Calculated properties

NTiZr (C2/m, No. 12) / PBEsol+DMFT / Sommerfeld constant: 7.539 mJ/(mol K²)
PdCuSbSeS (Cmc21) / PBEsol+DMFT / Sommerfeld constant: 6.940 mJ/(mol K²)
C$_3$CrTaTi (Imm2, No. 44) / PBEsol+DMFT / Sommerfeld constant: 25.296 mJ/(mol K²)
Fe$_2$Pt$_6$V (Fmmm, No. 69) / r2SCAN / convex hull distance ΔE$_{hull}$: 0.0 meV atom⁻¹ / cohesive energy E$_c$: 5.78 eV per atom / DOS at the Fermi level: 0.57 per eV per atom / γ$_{bare}$: 12.15 mJ/(mol K²) / mass density: 17.04 g/cc / formation enthalpy with spin-orbit coupling: -0.414 eV per atom
Ga$_2$MgZn$_6$ (Immm, No. 71) / r2SCAN / convex hull distance ΔE$_{hull}$: 101 meV atom⁻¹ / cohesive energy E$_c$: 1.76 eV per atom / DOS at the Fermi level: 0.30 per eV per atom / γ$_{bare}$: 6.30 mJ/(mol K²) / mass density: 6.33 g/cc
Zr4Ni2N (Fd-3m) / r2SCAN / heat capacity at 50 K and constant volume: 42.0 J/(mol K) / heat capacity at 100 K and constant volume: 99.4 J/(mol K) / heat capacity at 200 K and constant volume: 142.8 J/(mol K) / heat capacity at 298 K and constant volume: 157.5 J/(mol K) / heat capacity at 600 K and constant volume: 170.1 J/(mol K) / heat capacity at 1000 K and constant volume: 172.9 J/(mol K)
ClF$_5$Na (Cmcm, No. 63) / r2SCAN / convex hull distance ΔE$_{hull}$: 108 meV atom⁻¹ / cohesive energy E$_c$: 2.20 eV per atom / DOS at the Fermi level: 0.08 per eV per atom / γ$_{bare}$: 1.40 mJ/(mol K²) / mass density: 2.47 g/cc
Br$_9$C$_2$Sc$_5$ (P$\bar{1}$, No. 2) / r2SCAN, harmonic / ratio of upper to lower edge energy of the lowest-energy phonon gap with the r2SCAN meta-GGA (taken as 1 if gapless): 1.03 / zero-point energy (r2SCAN): 38.2 meV atom⁻¹ / r2SCAN phonon entropy S$_{ph}$(298 K): 571 J/(mol K)
lizardite (H$_4$Mg$_3$O$_9$Si$_2$) (P31m, No. 157) / r2SCAN+rVV10 / heat capacity at 50 K and constant volume: 16 J/(mol K) / heat capacity at 100 K and constant volume: 72 J/(mol K) / heat capacity at 200 K and constant volume: 191 J/(mol K) / heat capacity at 298 K and constant volume: 268 J/(mol K) / heat capacity at 600 K and constant volume: 364 J/(mol K) / heat capacity at 1000 K and constant volume: 400 J/(mol K); vs experimental value: H4Mg3O9Si2 (serpentine): heat capacity 65.465 cal/(mol K) (298 K)
orthorhombic MoO$_3$Sr / PBEsol+DMFT / Sommerfeld constant: 5.915 mJ/(mol K²); vs experimental value: Sommerfeld coefficient 7.9 mJ/(mol K²) (roughly, from the heat capacity, on single crystals)
Co$_2$TiZn (P4/mmm, No. 123) / r2SCAN / cohesive energy E$_c$: 4.18 eV per atom / DOS at the Fermi level: 0.27 per eV per atom / γ$_{bare}$: 2.56 mJ/(mol K²) / mass density: 7.73 g/cc
L12 Pd3Sn (Pm-3m) / PBEsol+DMFT / Sommerfeld constant: 1.556 mJ/(mol K²)
I$_3$Mo (P6$_3$/mcm, No. 193) / r2SCAN+U+rVV10 / heat capacity at 50 K and constant volume: 53.2 J/(mol K) / heat capacity at 100 K and constant volume: 80.4 J/(mol K) / heat capacity at 200 K and constant volume: 94.0 J/(mol K) / heat capacity at 298 K and constant volume: 97.2 J/(mol K) / heat capacity at 600 K and constant volume: 99.2 J/(mol K) / heat capacity at 1000 K and constant volume: 99.6 J/(mol K)
BaO$_7$Pr$_2$Sc$_2$ (P4$_2$/mnm, No. 136) / r2SCAN / S$_{vib}$ at 50 K: 19 J/(mol K) / S$_{vib}$ at 100 K: 71 J/(mol K) / S$_{vib}$ at 200 K: 181 J/(mol K) / S$_{vib}$ at 298 K: 271 J/(mol K) / S$_{vib}$ at 600 K: 458 J/(mol K) / S$_{vib}$ at 1000 K: 606 J/(mol K)
BeCoLiSi (F$\bar{4}$3m, No. 216) / r2SCAN, harmonic / ratio of upper to lower edge energy of the lowest-energy phonon gap with the r2SCAN meta-GGA (taken as 1 if gapless): 1.04 / zero-point energy (r2SCAN): 62.4 meV atom⁻¹ / r2SCAN phonon entropy S$_{ph}$(298 K): 76.8 J/(mol K) / volumetric heat capacity at 298 K in the harmonic approximation (r2SCAN): 3.3 MJ/(m³·K)
Fe$_3$Sn$_2$ alloyed with Ni at 6 of 12 Fe positions / r2SCAN (remark: it fails the test of stability) / (V$_{compound}$ − V$_{elements}$)/V$_{elements}$: -9.79 % / Δ$_f$H: -0.0889 eV/atom / E$_{hull}$ (compound itself excluded from the hull): 0.083 eV/atom
AsFRuSr (P4/nmm, No. 129) / r2SCAN / convex hull distance ΔE$_{hull}$: 0.0 meV atom⁻¹ / cohesive energy E$_c$: 5.07 eV per atom / DOS at the Fermi level: 0.20 per eV per atom / γ$_{bare}$: 1.88 mJ/(mol K²) / mass density: 6.40 g/cc
CrSiZr (Pnma, No. 62) / r2SCAN / convex hull distance ΔE$_{hull}$: 25 meV atom⁻¹ / cohesive energy E$_c$: 5.25 eV per atom / DOS at the Fermi level: 0.58 per eV per atom / γ$_{bare}$: 4.08 mJ/(mol K²) / mass density: 5.77 g/cc
amorphous Hf55Si34Al11 oxynitride with 50% N / r2SCAN+rVV10 (remark: a learned potential made the glass) / lattice vibrational entropy at 300 K: 2.03 k_B per atom / phonon zero-point energy: 84.0 meV atom⁻¹
Cu2TiTe3 (C2/m) / r2SCAN / convex hull distance ΔE$_{hull}$: 0.0 meV atom⁻¹ / cohesive energy E$_c$: 3.70 eV per atom / DOS at the Fermi level: 0.03 per eV per atom / γ$_{bare}$: 0.48 mJ/(mol K²) / mass density: 6.51 g/cc / formation enthalpy with spin-orbit coupling: -0.483 eV per atom
CaN$_4$NiPu$_2$ (Cmcm, No. 63) / r2SCAN / convex hull distance ΔE$_{hull}$: 37 meV atom⁻¹ / cohesive energy E$_c$: 5.15 eV per atom / DOS at the Fermi level: 0.25 per eV per atom / γ$_{bare}$: 4.80 mJ/(mol K²) / mass density: 9.51 g/cc / formation enthalpy with spin-orbit coupling: -1.155 eV per atom
CEu$_2$I$_3$LiN$_2$ (Fd$\bar{3}$m, No. 227) / r2SCAN / S$_{vib}$ at 50 K: 63.9 J/(mol K) / S$_{vib}$ at 100 K: 144.9 J/(mol K) / S$_{vib}$ at 200 K: 255.6 J/(mol K) / S$_{vib}$ at 298 K: 329.4 J/(mol K) / S$_{vib}$ at 600 K: 469.8 J/(mol K) / S$_{vib}$ at 1000 K: 578.7 J/(mol K)
Ti3SnO8 (P2) / r2SCAN / S$_{vib}$ at 50 K: 6 J/(mol K) / S$_{vib}$ at 100 K: 34 J/(mol K) / S$_{vib}$ at 200 K: 114 J/(mol K) / S$_{vib}$ at 298 K: 192 J/(mol K) / S$_{vib}$ at 600 K: 368 J/(mol K) / S$_{vib}$ at 1000 K: 512 J/(mol K)
SScSe (C2/m, No. 12) / r2SCAN / heat capacity at 50 K and constant volume: 18.0 J/(mol K) / heat capacity at 100 K and constant volume: 42.3 J/(mol K) / heat capacity at 200 K and constant volume: 63.0 J/(mol K) / heat capacity at 298 K and constant volume: 69.0 J/(mol K) / heat capacity at 600 K and constant volume: 73.2 J/(mol K) / heat capacity at 1000 K and constant volume: 74.4 J/(mol K)